DFT results

At the DFT (r2SCAN) level, a (101̄0)-oriented surface of Zr₃Os₄Al intermetallic (R3̄m) shows a WF of 3.85 eV.
According to r²SCAN+rVV10 and r²SCAN, Cl₄Cs₆O (R3̄c) has a Fröhlich α (electrons) of 3.46, a conduction-band polaron binding energy of 89 meV, an effective mass of the electron polaron of 0.90 mₑ and an average ħω_LO of 24 meV.
At the DFT (r2SCAN) level, Ca₂Pt₄ZnAl₃ intermetallic (P4̄m2) shows a width of the photon-energy range with hyperbolic dispersion of 0.00 eV and an absorptive part ε_2 of the interband dielectric function averaged from 800 to 2500 nm of 50.
According to r²SCAN+rVV10 with HSE06 band edges, Gd replacing Ag (Gd_Ag) in silver copper niobium selenide (AgCu₂NbSe₄) (P4̄2m) has a zero-phonon line for hole capture in charge state 0 of 1.32 eV, a lattice reorganization energy λ (h⁺ capture, initial q = 0) of 0.43 eV, a luminescence peak if a centre of charge 0 captures a hole radiatively of 0.89 eV and an emission linewidth at 300 K for hole capture by the 0 charge state of 0.35 eV.
According to r²SCAN+rVV10, C₃H₇N₃O₄S (P2₁/c) has a calculated minimum vertical gap between the valence and conduction bands of 5.22 eV.
According to DFT (r2SCAN), ordered Hf₀.₇₅Zr₀.₂₅O₂ (P1) (at 600 K) has a median mean free path of heat-carrying phonons of 21 nm, a median group speed of heat-conducting phonon modes of 3.0 km s⁻¹ and a median τ_ph (heat carriers) of 5.9 ps.
At the DD-RSH-CAM level, interstitial H in BaSnF6 (R-3) shows a (+/-) charge transition level above the VBM of 8.99 eV and a (+/-) charge transition level below the CBM of 2.80 eV.
At the hybrid DFT (HSE06) level, rubidium silver yttrium bromide (RbAgYBr₆) (C2) shows a size of the largest magnetic moment inside any silver atomic sphere of 0.33 μB and a size of the largest magnetic moment inside any bromine atomic sphere of 0.13 μB.
At the DFT (r2SCAN) level, scandium titanium gallium carbide (Sc₂TiGaC) (P4/mmm) shows a ρλ product along the least favorable axis of 21.5 ×10⁻¹⁶ Ω m².
According to DFT (r2SCAN), thallium barium tantalum oxide (TlBa₂TaO₆) (I4/m) has a ΔE_hull of 0.0 meV atom⁻¹, a cohesive energy of the solid of 5.79 eV per atom, a calculated density of 8.40 g/cm3 and a spin-orbit-corrected formation energy per atom of -2.666 eV per atom.
According to DFT (r2SCAN), palladium phosphide (Pd₄P) (Pm) has a DOS at E_F of 0.35 per eV per atom.
At the DFT (r2SCAN) level, calcium carbide-III (C2/m) shows a cell volume per atom of 16.2 Å^3/atom. As measured, CaC2 (P-1) has a volume of 16.32 Å³/atom (diffraction).
According to hybrid DFT (HSE06), GaPO4 (I-4) has a calculated band-gap energy of 6.79 eV. In the lab, GaPO4 (P3121) shows a band gap of 7.1 eV.
According to DFT (r2SCAN), antiperovskite CFe₃Sn (Pm3̄m) has a largest sphere-integrated spin magnetisation of 2.20 μB.
At the DFT-PBEsol level, irarsite (IrAsS) (P213) shows a minimum optical phonon frequency ω_min at the Γ point (imaginary modes negative) of 127.7 cm^-1, a mean phonon thermal conductivity κ_ph at a temperature of 300 K of 39.22 W m⁻¹ K⁻¹ and a lattice thermal conductivity (κ_xx + κ_yy + κ_zz)/3 at 300 K with one isotope per element of 39.70 W m⁻¹ K⁻¹.
At the DFT (r2SCAN) level, ScZr₆Zn₂ intermetallic (C2/m) shows a Drude plasma frequency of 2.65 eV, a square root of the mean-square Fermi velocity of 2.63 ×10⁵ m/s, a resistivity–mean free path product (ρλ) of 20.2 ×10⁻¹⁶ Ω m², a lowest plasma frequency ω_p of 2.17 eV, a maximum Drude plasma frequency of 3.21 eV and a ρ_0λ along the best axis of 15.3 ×10⁻¹⁶ Ω m².
At the DFT-PBEsol level, lithium strontium oxide (Li₂SrO₂) (P3̄m1) shows a minimum optical phonon frequency ω_min at the Γ point (imaginary modes negative) of 194.1 cm^-1, a one-third of the trace of the high-frequency dielectric tensor of 3.471, a zero-frequency electronic refractive index (directional average) of 1.863 and a Δn (n_e − n_o) of -0.036.
At the DFT (r2SCAN) level, neutral antisite Ge on the Cu sublattice (Ge_Cu) (next to 12 Cu) in copper germanide (Cu₇Ge) (Fm3̄m) (32-atom cell) shows a density of states N(E) averaged over approximately E_F ± 0.4 eV of 0.293 states/eV per atom.
At the r²SCAN with HSE06 band edges level, the O vacancy (V_O) in magnesium hafnium oxide (Mg₂HfO₄) (C2/m) (site 4i at 0.16 0 0.32) (remark: further charges may be stable) shows a number of singly occupied orbitals in the +2 charge state of 0.00, a number of singly occupied orbitals in the +1 charge state of 1 and a number of singly occupied orbitals in the 0 charge state of 0.00.
According to DFT (r2SCAN), the (101) surface of Mn5GeB2 (I4/mcm) (ending in half a plane of Mn over Mn and B) has a WF of 4.03 eV.
According to DFT (r2SCAN), MoZnAl₂ intermetallic (I4/mmm) has an unscreened free-electron (Drude) plasma energy of 2.05 eV, an energy of the lowest plasmon mode of 18.24 eV, a fraction of incident sunlight absorbed by an opaque specimen of 54 %, a visible transmittance T_vis at a film thickness of 10 nm of 17 %, a width of the photon-energy range with hyperbolic dispersion of 0.00 eV and an absorptive part ε_2 of the interband dielectric function averaged from 800 to 2500 nm of 6.9.
At the RS-DDH level, rock-salt BaTe (Fm-3m) (+0.75% biaxial strain in the (001) plane) shows a calculated band-gap energy of 2.58 eV.
At the DFT (r2SCAN) level, lanthanum copper silicide (La₃Cu₄Si₄) (Immm) shows a K_0 of 97 GPa.
At the MACE-MPA-0 (machine-learned potential) level, LiTlZrF6 (P312) (-3% biaxial strain in the (0001) plane) shows a strain energy E_s of 5.761 meV atom⁻¹ and a mean in-plane stress (negative in compression) of -1.740 GPa.
At the hybrid DFT (HSE06) level, Sr2(O2)F2 (C2/m) shows a calculated minimum vertical gap between the valence and conduction bands of 5.34 eV and a calculated energy gap including spin-orbit interaction of 5.04 eV.
At the DFT-PBEsol level, Cu4Al (R-3m) shows a cell volume per atom of 12.1 Å^3/atom.
According to r²SCAN+U+rVV10, As₂O₉V₃ (P4bm) (at 300 K) has a 3rd-order/2nd-order force ratio in percent for thermal displacements with classical statistics of 15, a 4ph percentage of the scattering rate of heat-carrying modes of 6 and a tunnelling contribution as a percentage of thermal conductivity of 6.
According to r²SCAN+U+rVV10, thallium copper scandium bromide (TlCuScBr₆) (C2) has a cell volume per atom of 30.9 Å^3/atom.
According to DFT (r2SCAN), YMgIn2 (P4/mmm) has a Drude plasma frequency of 5.07 eV, a square root of the mean-square Fermi velocity of 8.98 ×10⁵ m/s, a resistivity–mean free path product (ρλ) of 18.0 ×10⁻¹⁶ Ω m², a lowest plasma frequency ω_p of 5.04 eV, a maximum Drude plasma frequency of 5.11 eV and a ρ_0λ along the best axis of 17.5 ×10⁻¹⁶ Ω m².
At the r²SCAN+rVV10, for the best-conducting or the mean polarisation level, GePdTe₄ (P2/m) shows a lowest plasmon energy for the electric field along the most conductive direction or averaged over directions of 17.84 eV.
According to vdW-DF-C09, CsTaBr6 (C2/m) (remark: doubtful: it relaxed to a cell whose proportions differ from the given one's by over 8%) has an electron effective mass of 1.00 mₑ.
According to r²SCAN+rVV10, Cu₂ZnSiS₄ (010) (Pmn2₁) with a MoO₃ (100) (Pnma) overlayer has a work per unit area to separate the interface into two free surfaces of 0.248 J m-2, a minimum distance across the interface d_min of 2.95 Å and an interface dipole of 0.998 eV.